CaFeSi$_{2}$O$_{6}$ (C2/c) was studied in revTPSS, where its spin moment of Fe equals 3.40 μB.
When FeCO3 (R-3c) is measured, the ordered moment is 5 μB (calcite type, for Fe, neutron diffraction). siderite (FeCO3) (R-3c) was studied in HSE06+D3 (remark: D3 may have made this false), where its spin moment of Fe equals 3.49 μB.
As measured, HoFeO3 (Pnma) has an ordered moment of 4.6 μB (for Fe, neutron diffraction). HoFeO$_{3}$ perovskite was studied in PBE+D3 (remark: 4f moments left out), where its spin moment of Fe equals 3.50 μB.
Within MS2, FeAl$_{2}$O$_{4}$ (Fd$\bar{3}$m) is found to have a spin moment of Fe of 3.19 μB.